DFT results

PtGaS in P21
functional: OFR2
computed band-gap energy: 0.26 eV

orthorhombic CaInGaBi in Pmmm, #47
functional: r2SCAN+rVV10
computed band-gap energy: 0.00 eV

tetragonal SrMgRh2N2 in P4/mmm, #123
functional: HSE06
computed band-gap energy: 0.00 eV

orthorhombic TiAuIn in Cmcm, #63
functional: LDA
computed band-gap energy: 0.00 eV

orthorhombic Sc4PdGe3 in Pmm2, #25
functional: HSE06
computed band-gap energy: 0.00 eV

zincblende MgS
functional: PBEsol
computed band-gap energy: 3.32 eV

rhombohedral ZrS2 in R-3m, #166
functional: rVV10
computed band-gap energy: 0.73 eV
measured: ZrS2 (P-3m1): band gap 1.78 eV (single crystal, optical absorption)

tetragonal KNaO in P4/nmm, #129
functional: HSE06
computed band-gap energy: 3.84 eV

tetradymite-type Bi2Te2Se in R-3m, #166
functional: HSE06
computed band-gap energy: 0.71 eV
measured: band gap 0.3 eV (n-type)

rhombohedral Y6IrO12 in R-3, #148
functional: HSE06
computed band-gap energy: 2.20 eV

monoclinic La2LuScO6 in P21/c, #14
functional: r2SCAN
computed band-gap energy: 4.54 eV

BaTiO3 in C2/m, (100) surface, 12.9 Å film
functional: HISS
computed band-gap energy: 5.74 eV
measured: bulk BaTiO3 (perovskite, P4mm): band gap 3.3 eV (approximate)

orthorhombic Sr4Al5Zn in Amm2, #38
functional: PBEsol
remark: doubtful: it relaxed to a cell whose proportions differ from the given one's by over 8%
computed band-gap energy: 0.00 eV

orthorhombic Ni3AgCuIn3 in Pmm2, #25, on the lattice of Ni3AgCuAl3
functional: TM
computed band-gap energy: 0.00 eV

tetragonal VCoAs in P4/nmm, #129
functional: PBEsol+DMFT
computed band-gap energy: 0.00 eV

triclinic ScGa2RhO6 in P-1, #2
functional: r2SCAN
computed band-gap energy: 1.64 eV

Ba2BiH in P4/nmm
functional: r2SCANh
computed band-gap energy: 1.37 eV

rhombohedral Sb2TeCl in R-3m, #166
functional: r2SCAN+rVV10
remark: without spin-orbit coupling
computed band-gap energy: 0.06 eV

monoclinic Ba2BiTaO6
functional: TASK
computed band-gap energy: 3.47 eV
measured: Ba2BiTaO6 (R-3): band gap 3.2 eV (film, 40 nm, optical absorption)

cubic Fr2NaLuI6 in Fm-3m, #225
functional: HSE06
computed band-gap energy: 4.44 eV

trigonal ordered PtS0.25Se1.75 in P3m1, #156
functional: BEEF-vdW
remark: doubtful: it relaxed to a cell whose proportions differ from the given one's by over 8%
computed band-gap energy: 0.47 eV

trigonal GaBAs2 in P3m1, #156, +1.2% biaxial strain in the (0001) plane
functional: HSE06
computed band-gap energy: 0.79 eV

orthorhombic RbLaCdS3 in Cmcm, #63
functional: HSE06
computed band-gap energy: 3.51 eV

tetragonal RaPb2BrF5 in P4/nmm, #129
functional: r2SCAN
computed band-gap energy: 3.72 eV

tetragonal Y2ScAlC in P4/mmm, #123
functional: r2SCAN
computed band-gap energy: 0.00 eV

monoclinic Pr2Te4O11 in C2/c, #15, on the r2SCAN structure
functional: r2SCAN+U, with Pr³⁺ and U = 5 eV
computed band-gap energy: 3.80 eV

Co3PtNi2 in P3m1
functional: r2SCAN
computed band-gap energy: 0.00 eV

orthorhombic RbCu2TaS4 in Ama2, #40
functional: r2SCAN
computed band-gap energy: 2.29 eV

Zr2PdSi2 in Immm, (100) surface, 3.8 Å film
functional: SG4
computed band-gap energy: 0.00 eV

orthorhombic Ga3BNAs3 in Pmm2, #25
functional: r2SCAN
computed band-gap energy: 0.00 eV

monoclinic ZrTiSSe3 in Pm, #6, +1% uniaxial strain along [001]
functional: HSE12s
computed band-gap energy: 0.57 eV

TaPtS2Se2 in Cm
functional: BEEF-vdW
computed band-gap energy: 0.00 eV